{"compound": "Pt8Li", "space_group": "I4/mmm, no. 139", "method": "HISS", "computed energy band gap [eV]": 0.00}
{"compound": "Fe3In", "space_group": "Pm-3m", "method": "hybrid DFT (HSE06)", "computed energy band gap [eV]": 0.00}
{"compound": "YZrIrO6", "space_group": "P-31c, no. 163", "method": "hybrid DFT (HSE06)", "computed energy band gap [eV]": 1.58}
{"compound": "Sr2MgAlN3", "space_group": "P2_12_12_1, no. 19", "method": "DFT (r2SCAN)", "computed energy band gap [eV]": 2.37}
{"compound": "cubic perovskite CsCaBr3", "space_group": "Pm-3m, no. 221", "method": "r2SCAN+rVV10", "computed energy band gap [eV]": 5.18}
{"compound": "Sr2AuP", "space_group": "R3m", "method": "LC-ωPBE+SOC", "computed energy band gap [eV]": 4.82}
{"compound": "Fe2Sb3Se", "space_group": "Pm, no. 6", "method": "hybrid DFT (HSE06)", "computed energy band gap [eV]": 0.00}
{"compound": "Ba2AuUS5", "space_group": "Cmc2_1, no. 36", "method": "r2SCAN+rVV10", "computed energy band gap [eV]": 0.00}
{"compound": "PbSn2S3", "space_group": "P-3m1", "system": "(11-20) surface, 8.2 Å film", "method": "sX-LDA", "computed energy band gap [eV]": 1.13}
{"compound": "C24H14N2O2S2", "space_group": "P2_1/c, no. 14", "method": "HSEsol", "computed energy band gap [eV]": 1.60, "measured": "C24H14N2O2S2 (P21/c): optical gap 1.8 eV (film, UV-Vis absorption)"}
{"compound": "HfMoAs", "space_group": "P-62m, no. 189", "method": "DFT (r2SCAN)", "computed energy band gap [eV]": 0.00}
{"compound": "Mg2AuBi", "space_group": "P4/mmm, no. 123", "method": "hybrid DFT (HSE06)", "computed energy band gap [eV]": 0.00}
{"compound": "W3Mo5", "space_group": "P4mm, no. 99", "method": "DFT (r2SCAN)", "computed energy band gap [eV]": 0.00}
{"compound": "Ag2SnWO6", "space_group": "R3, no. 146", "method": "hybrid DFT (HSE06)", "computed energy band gap [eV]": 2.79}
{"compound": "tetragonal SrWO4", "method": "PBE0", "computed energy band gap [eV]": 6.67}
{"compound": "CsCdAlP2", "space_group": "C2/m, no. 12", "method": "HSEsol", "computed energy band gap [eV]": 1.65}
{"compound": "AsSb2Te4", "space_group": "R-3m, no. 166", "method": "optB86b-vdW", "computed energy band gap [eV]": 0.00}
{"compound": "K2FeCl5·H2O", "space_group": "Pnma", "method": "hybrid DFT (HSE06)", "computed energy band gap [eV]": 3.20}
{"compound": "CsLiScBr5", "space_group": "C2/c, no. 15", "method": "hybrid DFT (HSE06)", "computed energy band gap [eV]": 4.27}
{"compound": "RbAgC2", "space_group": "P4_2/mmc, no. 131", "system": "in the CsAgC2 lattice", "method": "hybrid DFT (HSE06)", "computed energy band gap [eV]": 3.66}
{"compound": "SrLaCoRuO6", "space_group": "Pc", "method": "hybrid DFT (HSE06)", "computed energy band gap [eV]": 2.21}
{"compound": "EuGe2VO7", "space_group": "C2, no. 5", "method": "r2SCAN+U", "computed energy band gap [eV]": 0.00}
{"compound": "C8H10Cl2O2Ru", "space_group": "P-1, no. 2", "method": "hybrid DFT (HSE06)", "computed energy band gap [eV]": 3.59}
{"compound": "Fe2VCSn", "space_group": "P4/mmm, no. 123", "method": "DFT (LDA)", "remark": "not the ground state", "computed energy band gap [eV]": 0.00}
{"compound": "La2AuCuGe2", "space_group": "P-6m2, no. 187", "method": "SOGGA", "computed energy band gap [eV]": 0.00}
{"compound": "Ca3Au2Zn2Sb4", "space_group": "P-3m1, no. 164", "system": "-1.2% (0001) biaxial strain", "method": "hybrid DFT (HSE06)", "computed energy band gap [eV]": 0.00}
{"compound": "Hg2Cd2ZnTe5", "space_group": "Cm, no. 8", "method": "G0W0 with spin-orbit coupling", "computed energy band gap [eV]": 0.69}
{"compound": "La2Cu6In", "space_group": "P-3m1, no. 164", "method": "DFT (PBEsol)", "computed energy band gap [eV]": 0.00}
{"compound": "Ir4BiSb3P4", "space_group": "P1, no. 1", "method": "HSE12", "computed energy band gap [eV]": 1.20}
{"compound": "CrI2Br", "space_group": "C2/m, no. 12", "method": "hybrid DFT (HSE06)", "computed energy band gap [eV]": 1.79}
{"compound": "α-quartz SiO2", "system": "under uniaxial strain of +0.5% in the [0001] direction", "method": "hybrid DFT (HSE06)", "computed energy band gap [eV]": 7.80, "measured": "unstrained SiO2 (quartz, P3121): band gap 9.0 eV (approximate)"}
{"compound": "TiMo2Se4S2", "space_group": "P3m1, no. 156", "method": "r2SCAN+rVV10", "computed energy band gap [eV]": 0.00}